Simulation summary

| crystal | space group | system | theory | remark | result | measured |
|---|---|---|---|---|---|---|
| Cu3Pd3S8 | R-3m | - | r2SCAN | - | electron occupation of the 3d subshell per copper atom 9.5; DOS-weighted average of E − EF over occupied Cu 3d states -2.96 eV; electron occupation of the 4d subshell per palladium atom 8.6; DOS-weighted average of E − EF over occupied Pd 4d states -4.44 eV; electron occupation of the 3p subshell per sulfur atom 4.6; DOS-weighted average of E − EF over occupied S 3p states -3.96 eV | - |
| WNi9Sn2 | P4/mmm | - | HSE06 | - | near-Fermi-level density of states (DOS, window half-width ≈ 0.4 eV) 0.556 states/eV per atom | - |
| La3MnFeS7 | P63 | (10-10) surface, ending in S over S and La, from the bulk band edges | HSE06 | - | surface ionization energy 6.24 eV | - |
| hexagonal Hf₆CoGa₂ | P-62m | - | r2SCAN | - | zz component of the Co electric-field-gradient tensor in its principal axis system 10.0 ×10²¹ V/m²; cobalt electric field gradient (EFG) asymmetry parameter 0.00; magnitude of the Co quadrupole coupling constant 102 MHz; maximum cobalt nuclear quadrupole resonance (NQR) frequency 21.9 MHz; zz component of the Ga electric-field-gradient tensor in its principal axis system 9.44 ×10²¹ V/m²; gallium electric field gradient (EFG) asymmetry parameter 0.00 | - |
| SrRhO3 | Pnma | - | r2SCAN | - | average Bader charge of Sr 1.63 e; average Bader charge of Rh 1.59 e; average Bader charge of O -1.07 e | - |
| orthorhombic LuFeO₃ | - | - | r2SCAN+U | - | splitting between the top valence band and the next same-spin band 0.00 eV | - |
| cubic strontium chloride | - | - | HISS+SOC | - | calculated electronic band gap 7.29 eV | band gap = 7.5 eV (Cl K and L2) |
| CrSi2-type tantalum digermanide | - | - | r2SCAN, for the best-conducting or the mean polarisation | above a zero of ε1 at 0.77 eV that is too damped to count | Epl of the lowest plasmon mode (best-conducting or average polarization) 19.67 eV | - |
| monoclinic IrSiTe | P2₁/c | valence-band holes | r2SCAN + spin-orbit coupling | The undoped crystal's own electrons and holes change the coefficient by 10 μV/K or more up to 10¹⁸ per cm³ at 900 K, and the second set's often at heavier doping and lower temperature too. Those values hang on the gap, and on giving electrons and holes the same relaxation time. r2SCAN usually makes a gap too narrow. HSE06 gives these bands a gap of 1.51 eV | Seebeck coefficient (1e+18 cm⁻³ doping, 900 K) 654 μV/K; Seebeck coefficient (1e+19 cm⁻³ doping, 900 K) 534 μV/K; Seebeck coefficient (1e+20 cm⁻³ doping, 900 K) 340 μV/K; Seebeck coefficient (1e+21 cm⁻³ doping, 900 K) 160 μV/K | - |
| cubic Rh₇In | Fm-3m | silver atom occupying an indium lattice site, substituted fraction x = 1/4 | r2SCAN+SOC | - | near-Fermi-level density of states (DOS, window half-width ≈ 0.4 eV) 1.102 states/eV per atom | - |
| monoclinic Sn₂TeSe₆ | C2/m | antimony atom occupying a tin lattice site | r2SCAN+rVV10 with HSE06 band edges | - | 0–0 transition energy for hole capture starting from charge state -1 0.30 eV; dFC (hole capture, initial charge state -1) 0.20 eV; average vibrational quantum for hole capture by a center of charge -1 17 meV; lower bound on the HR factor for hole capture at charge -1 11.5; classical activation energy for non-radiative capture of a hole by the defect with charge -1 0.01 eV | - |
| trigonal Ca₂Au₂PSb | P3m1 | under 3 GPa | HSE06 | - | calculated electronic band gap 0.00 eV | - |
| orthorhombic La₃BO₃N₂ | Pnma | - | r2SCAN + spin-orbit coupling | - | undoped electrical conductivity over relaxation time along the a axis at 900 K 0.00051 ×10¹⁸ per Ω m s; intrinsic σ/τ along b at 900 K 0.00077 ×10¹⁸ per Ω m s; intrinsic electrical conductivity in the c direction divided by the relaxation time at 900 K 0.00050 ×10¹⁸ per Ω m s | - |
| monoclinic FeRhAs₆ | C2/m | - | r2SCAN | - | mean Bader atomic volume of iron 11.4 Å3; mean Bader atomic volume of rhodium 17.0 Å3; mean Bader atomic volume of arsenic 19.8 Å3 | - |
| rhombohedral InGaCdO₄ | R3m | - | mBEEF | - | calculated lowest direct bandgap 1.321 eV | - |
| CaMg2WN4 | Pmn21 | - | r2SCAN | - | magnitude of the Mg quadrupole coupling constant 2.99 MHz; maximum magnesium nuclear quadrupole resonance (NQR) frequency 0.891 MHz; zz component of the W electric-field-gradient tensor in its principal axis system 12.3 ×10²¹ V/m²; tungsten electric field gradient (EFG) asymmetry parameter 0.92 | - |